Simulation summary

Formula, Space group, Case, Method, Sommerfeld coefficient γ [mJ/(mol K²)], experiment
NbW, -, "slab model of the (111) surface, thickness ≈ 7 Å, Ta substituted for the outermost Nb", PBEsol+DMFT, 6.680, -
Cr2Mn3Al, "P4/mmm, tetragonal", -, PBEsol+DMFT, 12.522, -
Nb4WAl, "C2/m, monoclinic", -, PBEsol+DMFT, 16.932, -
CaFe2Si2, "I4/mmm, tetragonal", uniaxial [001] strain of -2%, PBEsol+DMFT, 15.925, -
Ag4Co3IrTe8, "R-3m, rhombohedral", under biaxial strain of -2% in the (0001) plane, PBEsol+DMFT, 19.86, -
(101) HfVAu4 surface, "P4/mmm, tetragonal", thickness t = 6.4 Å, PBEsol+DMFT, 13.560, -
TaNi2Al, "Fm-3m, cubic", -, PBEsol+DMFT, 5.584, Sommerfeld coefficient = 10.008 mJ/(mol K²) (Heusler)
BaSrCo4P8, "P4/mmm, tetragonal", at 12 GPa, PBEsol+DMFT, 21.38, -
NbSnS3Se, "Pm, monoclinic", -, PBEsol+DMFT, 9.060, -
TiAu2, "I4/mmm, tetragonal", -, PBEsol+DMFT, 6.861, -
TiCo, "Pm-3m, cubic", under biaxial strain of -1% in the (110) plane, PBEsol+DMFT, 9.400, -
Hf2Ni, "I4/mcm, tetragonal", -, PBEsol+DMFT, 6.195, -
VFe5Cu2, "I4/mmm, tetragonal", -, PBEsol+DMFT, 141.12, -
Sr2RuN2, "I4/mmm, tetragonal", -, PBEsol+DMFT, 1.955, -
Ni8AgAu, "P2/m, monoclinic", -, PBEsol+DMFT, 258.2, -
(010) HfNb11 surface, "Cmmm, orthorhombic", thickness t = 13.9 Å, PBEsol+DMFT, 46.44, -
Ni5Ga2Sb, "I4/mmm, tetragonal", -, PBEsol+DMFT, 14.928, -
V, Im-3m, -, PBEsol+DMFT, 5.309, Sommerfeld coefficient = 9.26 mJ/(mol K²) (low-temperature calorimetry)
rutile-type RuO2, -, "+1.5% strain along [100], no Poisson relaxation", PBEsol+DMFT, 15.936, "RuO2 (P42/mnm): Sommerfeld coefficient = 5.13 mJ/(mol K²) (from 1.1 to 10 K, from the heat capacity, on a single crystal)"
TiCo2Al2, I4/mmm, -, PBEsol+DMFT, 34.535, -
ordered Ta2.5Nb0.5C2, "P4/m, tetragonal", at 3 GPa, PBEsol+DMFT, 5.390, -
ordered Ta0.5Nb0.5P2, "P1, triclinic", -, PBEsol+DMFT, 0.282, -
Nb2V2CN3, "Cmmm, orthorhombic", -, PBEsol+DMFT, 14.192, -
CaAlNi4, "F-43m, cubic", cell parameters taken from CaMgNi4, PBEsol+DMFT, 16.614, -